DFT results

DFT (r2SCAN) gives the Mg-Pd-Cu compound MgPd6Cu (space group #123) a Fermi-level density of states of 1.05 per eV per atom.
hybrid DFT (HSE06) predicts that the Te 3d5/2 core level of lead tin telluride Pb3SnTe4 (space group #221) has an EB referred to the valence-band maximum (VBM) of 569.54 eV.
r2SCAN+rVV10 predicts that the cesium thallium calcium chloride Cs3TlCa2Cl9 (space group #164) has an effective mass of holes in the a–b plane of 5.9 mₑ and a mh* (∥ c) of 34 mₑ.
r2SCAN+U gives the sodium barium neptunium oxide Na3Ba2NpO6 (space group #12) a mean Na Bader volume of 9.5 Å³, a mean Ba Bader volume of 25.3 Å³, a mean Np Bader volume of 15.2 Å³ and a mean O Bader volume of 18.4 Å³.
DFT (r2SCAN) predicts that LiCuThSe3 (space group Cmcm) has an electron mass parallel to the a-axis of 0.71 mₑ, an electron effective mass along the b axis of 1.5 mₑ and an effective electron mass in the c direction of 2.5 mₑ.
DFT (r2SCAN) gives La2Zn2In3 (space group Cmcm) a bulk resistivity times mean free path along the axis where the product is largest of 79.6 ×10⁻¹⁶ Ω m².
DFT (r2SCAN) predicts that Y2PtZn (space group P21/m) has an Im ε_inter at ħω = 3 eV of 5.6 and an Im ε_inter at ħω = 5 eV of 7.1.
DFT (r2SCAN) predicts that Li3Sr2IrO6 (space group P-1) has a magnetization M of 0.00 μB/atom.
DFT (r2SCAN) predicts that the yttrium iron silicide Y3Fe2Si4 (space group #12) has an average Bader charge of Y of 1.62 e, an average Bader charge of Fe of -0.37 e and an average Bader charge of Si of -1.03 e.
PBEsol+DMFT gives the rhodium platinum zinc oxide RhPt2ZnO6 (space group #65) a largest persistent d-electron local moment in the paramagnet of 0.234 μB and a largest unscreened (instantaneous) d-shell local moment of 1.230 μB.
r2SCAN+rVV10 gives CaCu2O4 (space group I41/a) (partner: Pd(001)) an interfacial adhesion work W_adh with Pd(001) at the r²SCAN+rVV10 level of 1.84 J/m2.
As measured, MoNiP (P-62m) has a volume of 12.24 Å³/atom (diffraction). DFT (r2SCAN) gives the molybdenum nickel phosphide MoNiP (space group #62) an atomic volume of 12.2 Å^3/atom.
In the lab, Cu2ZnGeSe2S2 (alloy, I-4) shows a band gap of 1.69 eV (film, external quantum efficiency edge). hybrid DFT (HSE06) gives Cu2ZnGeSe2S2 (space group #31) a calculated bandgap of 1.45 eV.
r2SCAN with HSE06 band edges predicts that Sn at the Sb position (Sn_Sb) in half-Heusler NbRuSb (space group #216) (in the growth limit that most favours this defect) has a defect formation energy at the valence band maximum (q = 0) of 0.70 eV and a defect formation energy at the valence band maximum (q = -1) of 0.71 eV.
r2SCAN+rVV10 predicts that the lithium thallium cerium sulfide LiTlCe2S4 (space group #63) has an energy above the hull (EAH) of 26 meV atom⁻¹, a cohesion energy of 4.97 eV/atom, a density of 5.00 g/cm^3 and a spin-orbit-corrected formation energy per atom of -1.830 eV/atom.
DFT (r2SCAN) gives Zr3TiCo3 (space group C2/m) a magnetization M of 0.00 μB/atom.
DFT (r2SCAN) predicts that a (001) slab of zirconium niobium carbide ZrNb2C2 (space group #71) (top layer a half-occupied layer of Zr, then C) has a work function Φ of 2.56 eV.
DFT (r2SCAN) gives the Hf-Co-In compound HfCo4In (space group #216) an Im ε_inter at ħω = 3 eV of 15 and an Im ε_inter at ħω = 5 eV of 9.2.
DFT (r2SCAN) predicts that 119Sn Mössbauer spectroscopy of rubidium manganese tin oxide Rb2MnSnO4 (space group #82) has a δ(Sn) relative to CaSnO3 or SnO2 of 0.63 mm/s, a tin quadrupole splitting Δ of -0.40 mm/s, an electric field gradient Vzz at Sn of 4.80 ×10²¹ V/m² and a Sn quadrupolar asymmetry parameter ηQ of 0.01.
DFT (r2SCAN) gives the potassium bismuth tungsten oxide KBiW2O8 (space group #15) a Pugh's ductility index (B/G) of 2.66, a longitudinal acoustic velocity of 4.26 km s⁻¹, a S-wave velocity VS of 2.13 km s⁻¹, an average sound velocity of 2.39 km s⁻¹, a θD of 297 K and a minimum lattice thermal conductivity of 0.82 W/mK.
r2SCAN+rVV10 gives C14H18O10S2 (space group #2) an average Bader charge of C of 0.43 e, an average Bader charge of H of 0.22 e, an average Bader charge of O of -1.25 e and an average Bader charge of S of 1.24 e.
r2SCAN with HSE06 band edges predicts that Li at the Sr position (Li_Sr) in double perovskite Sr2CaMoO6 (in the growth limit that most favours this defect) has a defect formation energy at the valence band maximum (q = +1) of 1.25 eV, a defect formation energy at the valence band maximum (q = 0) of 2.09 eV and a defect formation energy at the valence band maximum (q = -1) of 3.38 eV.
G₀W₀@r2SCAN (with r2SCAN's spin-orbit coupling added) gives ZrSe2S (space group #62) a calculated Eg^dir (G0W0+SOC) of 1.68 eV and a calculated G0W0+SOC direct–fundamental gap difference of 0.13 eV.
r2SCAN+U+rVV10 gives the vanadium molybdenum oxide V2MoO7 (space group #8) (remark: the magnetic order is undecided) a maximum local magnetic moment of 1.09 μB and a magnitude of the spin polarisation P at the Fermi energy of 0.00 %.